Computed values

Task: estimate the r2SCAN result for the 193Ir Mössbauer spectrum of La6IrPt3 (P21/c).
Answer: δ(Ir) relative to metallic Ir 3.86 mm/s

Task: estimate the r2SCAN-L result for the (100) surface of Au3Cu7 (C2/m) (6.6 Å film).
Answer: density of electronic states g(E) within roughly 0.2 eV on either side of the Fermi level 0.320 states/eV per atom

Q: What does AM05 give for BaNa4As2 (R-3m)?
A: The theoretical min. direct gap is 0.572 eV.

Q: What does r2SCAN+rVV10 with HSE06 band edges give for the selenium vacancy (V_Se) in NaCl-type barium monoselenide (remark: further charges may be stable)?
A: The number of unpaired electrons per defect of charge +2 is 0.00, the number of unpaired electrons per defect of charge +1 is 1 and the number of unpaired electrons per defect of charge 0 is 0.00.

Task: estimate the r2SCAN+U result for NpCuLiO4 (Imma).
Answer: nearest-neighbour Np–O distance 1.84 Å, nearest-neighbour Cu–O distance 1.85 Å and nearest-neighbour Li–O distance 2.00 Å

Task: estimate the HSE06 result for barium yttrium oxide (Pnma).
Answer: Δn at 193 nm (HSE06 bands) 0.026 and real part of the complex refractive index at 193 nm from HSE06 bands 2.50

Task: estimate the r2SCAN+rVV10 result for ZrK2Se3 (Cmcm).
Answer: hull distance 29 meV atom⁻¹, E_coh per atom 4.22 eV per atom and calculated density 3.54 g/cm³

Q: What does PBEsol give for Fe8Ir (I4/mmm)?
A: The current-weighted electron mean free path at 300 K is 7.5 nm and the transport spin polarization P (majority minus minority) is 30 %.

Q: What does r2SCAN+rVV10 give for Cu2K3RbAs2 (Pm)?
A: The electron effective mass along b is 0.23 m_0, the conduction-band effective mass at 2° from [10−1] is 0.69 m_0 and the conduction-band effective mass at 5° from [101] is 0.75 m_0.

Task: estimate the r2SCAN result for a (101)-oriented CoFe3 surface (Immm) (terminated by a half-occupied layer of Fe over Fe and Co).
Answer: electron work function 3.97 eV

Task: estimate the r2SCAN+rVV10 result for InHgCuTe3 (Cc).
Answer: calculated density 6.73 g/cm³, decomposition energy (negative if stable) 1 meV atom⁻¹ and E_coh per atom 2.78 eV per atom

Task: estimate the r2SCAN result for IrSiS (P21).
Answer: maximum squared thickness-shear coupling factor 0.1 %, maximum clamped-film piezoelectric constant e31,f 0.11 C/m2 and maximum energy harvesting figure of merit 0.07 GPa

Task: estimate the r2SCAN result for CaGeF (R-3m).
Answer: hole eff. mass (ab plane) 2.7 m_0 and c-axis hole effective mass 0.49 m_0

Task: estimate the r2SCAN result for a (100)-oriented MgBa2SeO6 surface (Fm-3m) (terminated by O over 2 Ba, from the bulk band edges).
Answer: surface ionization potential 3.66 eV

Q: What does SevenNet-0 (machine-learned potential) give for Al5Ni3IrRu (Cm)?
A: The lowest zone-centre optic mode frequency (negative when imaginary) is 79.04 cm^-1.

Q: What does r2SCAN give for Ca2FeO3Cl (P4/nmm) (+2% biaxial strain in the (001) plane)?
A: The net spin moment is 0.70 μ_B/atom.

Q: What does r2SCAN give for Cu2PtIr3B3 (Amm2)?
A: The stiffness coefficient c44 is 73.4 GPa, the stiffness coefficient c55 is 97.7 GPa and the stiffness coefficient c66 is 97.2 GPa.

Task: estimate the r2SCAN+rVV10 result for C10H20CdN10O10 (P-1).
Answer: average Bader volume of Cd 14.6 Å3, average Bader volume of C 6.6 Å3, average Bader volume of O 18.6 Å3, average Bader volume of N 12.9 Å3 and average Bader volume of H 3.2 Å3

Task: estimate the SOGGA11 result for AlZr3P (Cmcm).
Answer: ΔEf -0.90 eV per atom

Task: estimate the r2SCAN+rVV10 result for La4Se7S (P1).
Answer: hole effective mass along a direction 2° from [110] 0.10 m_0, hole effective mass at 29° from the normal to the bc plane 0.41 m_0 and c-axis hole effective mass 34 m_0

As measured, unstrained ZnGeN2 (Pna21) has a volume of 11.40 Å³/atom (diffraction).
Q: What does PBEsol give for orthorhombic ZnGeN2 (Pna21) (+1% uniaxial strain along [001])?
A: The cell volume per atom is 11.4 A^3/atom.

Task: estimate the r2SCAN result for Mn5B3 (I4/mcm).
Answer: ΔEf -0.31 eV per atom

Task: estimate the HSE06 result for Zr2Sr3O7 (Cmcm).
Answer: theoretical smallest direct gap 5.16 eV

Q: What does r2SCAN + SOC give for hole transport in W4Sr7O19 (C2/m) (remark: The holes are so heavy that they may hop rather than move in bands, which the calculation assumes)?
A: The peak τ-scaled power factor σS²/τ at 900 K is 8.0 ×10¹⁰ W/(m K² s).

Q: What does r2SCAN give for Rh4RuLa2B4 (Fmmm)?
A: The fraction of the positive contribution to thermal expansion canceled by modes with negative Grüneisen parameters at 300 K (r2SCAN) is 0.00 %, the r2SCAN full-QHA average linear CTE at 300 K is 7.8 ppm/K and the thermal stress coefficient on Si (CTE from r2SCAN) is 1.71 MPa/K.

In experiments on MgCs2Cl4 (Pnma), the volume is 34.72 Å³/atom (diffraction).
Q: What does PET-OMAD-S (machine-learned potential) give for MgCs2Cl4 (I4/mmm)?
A: The cell volume per atom is 30.4 A^3/atom.

Q: What does TASK give for TiZrHfSe6 (P312) (+1.5% biaxial strain in the (0001) plane)?
A: The theoretical band gap Eg is 0.86 eV.

Q: What does r2SCAN give for Nb6Ta3Ti (P21/m)?
A: The plasma energy ħω_p is 4.15 eV, the rms Fermi velocity ⟨v_F²⟩^(1/2) is 2.94 ×10⁵ m/s, the bulk resistivity × electron mean free path is 9.79 ×10⁻¹⁶ Ω m², the lowest free-carrier plasma energy is 3.85 eV, the plasma frequency along the direction where it is highest is 4.55 eV and the best-axis ρλ is 9.36 ×10⁻¹⁶ Ω m².

Task: estimate the r2SCAN result for Cu6PdSr2Si (R-3m).
Answer: abs(CQ) for Pd 186 MHz, highest NQR transition frequency for Pd 55.7 MHz, main component Vzz of the EFG tensor at Cu -5.14 ×10²¹ V/m², EFG asymmetry (Cu) 0.63, abs(CQ) for Cu 27.4 MHz and highest NQR transition frequency for Cu 14.6 MHz

Q: What does r2SCAN give for In4Sr3Ge4 (Immm)?
A: The plasma energy ħω_p is 3.39 eV, the rms Fermi velocity ⟨v_F²⟩^(1/2) is 6.16 ×10⁵ m/s, the bulk resistivity × electron mean free path is 29.4 ×10⁻¹⁶ Ω m², the lowest free-carrier plasma energy is 2.54 eV, the plasma frequency along the direction where it is highest is 3.96 eV and the best-axis ρλ is 21.6 ×10⁻¹⁶ Ω m².

Q: What does r2SCAN give for FeNiP (P4/nmm)?
A: The main component Vzz of the EFG tensor at P is -3.26 ×10²¹ V/m² and the EFG asymmetry (P) is 0.00.

Task: estimate the PBEsol result for TiCo4Al3 (I4/mmm) (at 3 GPa).
Answer: net spin moment 0.11 μ_B/atom